First-principles data

With r2SCAN, we obtain for MoB (I41/amd) a formation energy of -0.53 eV per atom. Measurements on it find a formation enthalpy of -103.9 kJ/mol (powder, 298 K).
Calculations on trigonal In2Pd3Sc (P-3m1, No. 164) with r2SCAN (remark: metallic, and in good metals electrons carry most of the heat) yield a bulk over shear modulus of 3.59, a longitudinal sound speed of 4.39 km/s, a transverse sound speed of 1.98 km/s, a mean sound speed of 2.23 km/s, a Debye temperature of 256 K and a minimum lattice thermal conductivity of 0.69 W/(m K).
With r2SCAN, we obtain for ZrMoCr (Imma) a quadrupole coupling size (Mo) of 3.27 MHz, a highest NQR line (Mo) of 0.924 MHz, a field gradient Vzz (Cr) of 1.93 ×10²¹ V/m², a field gradient's asymmetry (Cr) of 0.71, a quadrupole coupling size (Cr) of 7.00 MHz and a highest NQR line (Cr) of 3.79 MHz.
Calculations on the orthorhombic Ag4Au3(010) surface (Immm, No. 71) (t_film = 6.1 Å) with r2SCAN yield a mean distance to the nearest neighbour of 2.862 Å, a distance between the film's outermost nuclei of 4.096 Å and a shortest distance between two atoms of 2.852 Å.
Calculations on triclinic GeO2Ti2 (P1, No. 1) with r2SCAN yield a density of 5.48 g/cm³, an energy above competing phases of 82 meV/atom, a cohesive energy of 6.00 eV/atom and a states at Fermi level of 0.28 per eV per atom.
With r2SCAN shifted to the HSE06 gap, we obtain for cubic K4NaO12Pu3 (Im-3m, No. 229) a direct absorption at 589 nm of 0.00 per μm and an efficiency of an ideal solar cell 0.5 μm thick by direct absorption of 9.1 %.
Calculations on orthorhombic InRuSc3 (Fmmm, No. 69) with r2SCAN yield a shear modulus of 16.8 GPa, a Young's modulus of 47.0 GPa, a Poisson ratio of 0.40, a density of 5.47 g/cm³, a hydrostatic bulk modulus of 75.9 GPa and a universal anisotropy index of 18.
With r2SCAN, we obtain for the trigonal C4N2S2Zr7(0001) surface (P-3m1, No. 164) a work function of 6.26 eV.
Calculations on monoclinic Ba4Bi2PdSb2 (C2/m, No. 12) with r2SCAN+rVV10 shifted to the HSE06 gap yield a refractive index at 589 nm (at 5° from a) of 3.51, a refractive index at 589 nm (along b) of 3.92 and a refractive index at 589 nm (nearly perpendicular to the ab plane) of 4.56.
With PBEsol, we obtain for orthorhombic Ag2CdSe2SiTe2 (Fmm2, No. 42) a lowest optical phonon at the zone centre (negative if imaginary) of 22.79 cm⁻¹, a mean lattice thermal conductivity at 300 K of 0.808 W/(m K) and a mean lattice thermal conductivity at 300 K with a single isotope of each element of 0.812 W/(m K).
Calculations on monoclinic H3LiO6Se2 (Pc, No. 7) with HSE06+D3 yield a calculated band gap of 5.99 eV. Experimentally, it has an optical gap of 4.9 eV (single crystal, 298 K, approximate value, optical absorption edge).
With PBEsol+DMFT, we obtain for orthorhombic CNb2Si (Imm2, No. 44) a largest lasting moment of a d shell in the paramagnet of 0.025 μB, a largest instantaneous moment of a d shell of 1.684 μB and a mass enhancement of the quasiparticles of 1.083.